Simulation summary

ordered PbGe$_{1.5}$Si$_{1.5}$ (Pm, monoclinic) / r2SCAN / formation energy per atom 0.22 eV per atom
Ca2Y2HfSi3O13 (P-1) / r2SCAN+rVV10 / formation energy per atom -3.52 eV per atom
SnSrF$_{6}$ (Fm-3m, cubic) / r2SCAN / formation energy per atom -3.32 eV per atom
NdAlO3 (R-3c) / r2SCAN / formation energy per atom -3.58 eV per atom; vs lab value: formation enthalpy = -1794.1 kJ/mol, or -3.7189 eV/atom (perovskite, 298 K)
Ni$_{6}$PtPd (P-3m1, trigonal), 2:2 superlattice / PBEsol / formation energy per atom 0.00 eV per atom
Pt$_{9}$TmSb$_{2}$ (P-3m1, trigonal) / r2SCAN / formation energy per atom -0.48 eV per atom
In$_{2}$BaSe$_{4}$ (P4/nbm, tetragonal) / r2SCAN+rVV10 / formation energy per atom -1.24 eV per atom
LiFePO4 (Pnma) / rVV10 / formation energy per atom -2.05 eV per atom; vs lab value: formation enthalpy = -1616 kJ/mol (high-temperature drop calorimetry)
ScZnGe (P63/mmc) / r2SCAN / formation energy per atom -0.63 eV per atom
Ag$_{2}$NaLiI$_{4}$ (I-42m, tetragonal) / r2SCAN / formation energy per atom -0.97 eV per atom
Mn$_{5}$MgO$_{8}$ (I-4m2, tetragonal) / r2SCAN+U / formation energy per atom -2.20 eV per atom
Ba2PdHg3Ga4 (P-4m2) / WC (remark: doubtful: it includes the strain energy of another functional's geometry) / formation energy per atom -0.48 eV per atom
NbTe$_{2}$Cl$_{2}$ (C2/m, monoclinic) / r2SCAN+D3(BJ) / formation energy per atom -0.91 eV per atom
Zn$_{2}$Au$_{3}$Pd$_{3}$Ca$_{8}$ (Fmm2, orthorhombic) / r2SCAN / formation energy per atom -0.67 eV per atom
NaCr3O8 (C2/m) / r2SCAN+U / formation energy per atom -1.92 eV per atom
K2PtCl4 (P4/mmm) / r2SCAN / formation energy per atom -1.57 eV per atom; vs lab value: formation enthalpy = -1054.4 kJ/mol, or -1.5612 eV/atom (298 K)
SnNiTh (P6$_{3}$mc, hexagonal) / r2SCAN / formation energy per atom -0.69 eV per atom
ScSbS$_{2}$ (C2/c, monoclinic) / PBEsol / formation energy per atom -1.21 eV per atom
Al$_{3}$CuLa (I4mm, tetragonal) / r2SCAN / formation energy per atom -0.51 eV per atom
NaCsTa2S4 (P-3m1) / WC (remark: doubtful: it includes the strain energy of another functional's geometry) / formation energy per atom -1.20 eV per atom
NbGa (I41/amd) / PBEsol / formation energy per atom -0.36 eV per atom
Ga$_{3}$Zn$_{3}$Ti (R-3m, rhombohedral) / r2SCAN / formation energy per atom -0.22 eV per atom
Fe$_{8}$Mo$_{3}$Zr (P3m1, trigonal) / r2SCAN / formation energy per atom 0.08 eV per atom
Ba$_{2}$SiSe$_{2}$S$_{2}$ (P2$_{1}$/m, monoclinic) / r2SCAN+rVV10 / formation energy per atom -1.80 eV per atom